DFT (r2SCAN) run on MgRh6Ga5 [Immm] finished: Bader volume averaged over Mg sites = 4.8 Å³, Bader volume averaged over Rh sites = 17.2 Å³, Bader volume averaged over Ga sites = 11.1 Å³
DFT (r2SCAN) run on Ni5Pd [Pmmn] finished: Pd-site V_zz = -0.71 ×10²¹ V/m², quadrupole asymmetry parameter for palladium = 0.79, magnitude of the Pd quadrupole coupling constant = 11.3 MHz, highest Pd NQR frequency = 3.09 MHz
r2SCAN with HSE06 band edges run on hexagonal La2O3 [P-3m1], silicon interstitial (Si_i) (remark: further charges may be stable) finished: (2+/4+) defect level above the top of the valence band = 3.07 eV, (2+/4+) defect level below the bottom of the conduction band = 2.22 eV, (0/2+) defect level above the top of the valence band = 4.17 eV, (0/2+) defect level below the bottom of the conduction band = 1.12 eV
hybrid DFT (HSE06) run on Si, arsenic-carbon pair (As_Si–C_Si) finished: (0/+) defect level above the top of the valence band = 0.66 eV, (0/+) defect level below the bottom of the conduction band = 0.48 eV, (-/0) defect level above the top of the valence band = 0.90 eV, (-/0) defect level below the bottom of the conduction band = 0.24 eV
DFT (r2SCAN) run on Y2O3 [R-3c], temperature: 300, grain: 20 finished: lattice thermal conductivity along the most conductive direction at 300 K (BTE, r2SCAN) = 13.74 W/mK, Tr(κ_L)/3 of the isotopically pure material at 300 K (BTE, r2SCAN functional) = 13.36 W/mK, four-phonon scattering fraction for heat-carrying modes at 300 K from the Boltzmann transport equation with r2SCAN = 3.3 %, thermal-conductivity-weighted median phonon mean free path at 300 K from r2SCAN BTE calculations = 92.7 nm, r2SCAN phonon thermal conductivity in the a direction at 300 K from Boltzmann transport theory = 13.74 W/mK, κ_lat,b (300 K, BTE, r2SCAN) = 13.74 W/mK [measured: Y2O3 (Ia-3): thermal conductivity = 13.6 W/(m K) (295 K)]
hybrid DFT (HSE06) run on Cs3TeF8 [I-42m] finished: largest magnitude of the magnetisation integrated over one Te-centred atomic sphere = 0.18 Bohr magnetons
SevenNet-l3i5 (machine-learned potential) run on MgHg5S6 [R32] (remark: without LO-TO splitting) finished: maximum zone-center phonon frequency (no LO-TO splitting) = 308 cm^-1
DD-RSH-CAM run on K4ZnSb2 [R-3m], +1% biaxial strain in the (10-10) plane finished: calculated bandgap = 1.9 eV